Sr2YBiO6 in R-3 | r²SCAN | mean Sr Bader volume 17.3 Å^3 | mean Y Bader volume 12.1 Å^3 | mean Bi Bader volume 12.1 Å^3 | mean O Bader volume 15.1 Å^3
VCdI4 in C2/m, two-dimensional crystal, 1 layer | MACE-MPA-0+D3(BJ) (machine-learned potential) | cleavage energy E_cl 0.2 J/m2
Fd-3m LiZn(110) on R-3c InF3(10-14) | r2SCAN+rVV10 | closest atomic contact across the interface 1.80 angstrom | interface dipole potential -0.817 eV
SrFe2O4 in P21/c | r2SCAN+U | elastic tensor component C11 108 GPa | elastic tensor component C12 56.9 GPa | elastic tensor component C13 57.3 GPa | elastic tensor component C22 157 GPa | elastic tensor component C23 63.3 GPa | elastic tensor component C33 135 GPa
rocksaline MgMoN2 | vdW-DF3-opt1 (remark: without LO-TO splitting) | ω_max(Γ) 776 1/cm
ZrF4 in P42/m, F and Zr on each other's sites, charge: 0 | r²SCAN (remark: ends as another defect, in which an exchanged atom lies far from the site that it was given) | formation energy of a close antisite pair 6.89 eV
Pb3GeO4 (411) surface in I-43m, another cut | r²SCAN (remark: perhaps lowered by a distortion) | E_surf 0.1 J/m2
Ba2H3Br in P-3m1 | r²SCAN | average linear thermal expansion coefficient at 300 K 24.0 ppm/°C | Grüneisen parameter γ at 300 K 1.61 | (∂P/∂T)_V at 300 K 2.1 MPa/K | zero-point volume expansion 1.90 % of volume | equilibrium volume at 300 K 22.62 Å3/atom | density at 300 K 4.37 g cm⁻³ [experiment: volume = 21.56 Å³/atom (diffraction)]
HfCu2Si2 in I4/mmm | r²SCAN | K_0 160 GPa
Ba4PbO5 in I4, +2% biaxial strain in the (001) plane | GW (G0W0@HSE06) | calculated energy gap 3.9 eV
Lu3ScS3O4 in Amm2 | GGA-PBEsol | electron band mass 0.27 m_0
SrTaO2N in Pmn21 | r²SCAN | formation energy from the elements -2.7 eV per atom
Sr2SbH (100) surface in P4/mmm | r2SCAN+rVV10 | E_surf 0.6 J/m2
CeCo3B2 in P6/mmm, +1% biaxial strain in the (0001) plane | PBEsol+SOC | electronic DOS in a window of about ±0.2 eV centered on the Fermi energy 0.662 states/eV per atom
scheelite-type AgReO4 | r2SCAN shifted to the HSE06 gap | optical absorption edge at 1 μm⁻¹ (direct transitions only) 3.75 eV | calculated absorption edge offset above E_g 0.14 eV | optical absorption edge at 10 μm⁻¹ (direct transitions only) 4.05 eV | α_direct at λ = 589 nm 0.00 per μm | photovoltaic efficiency limit of a 0.5 μm film from direct optical transitions 0.4 %
ScZr4Co5 in P4/mmm | r²SCAN | μ_0M 0.30 T | DOS spin polarization at E_F 58 %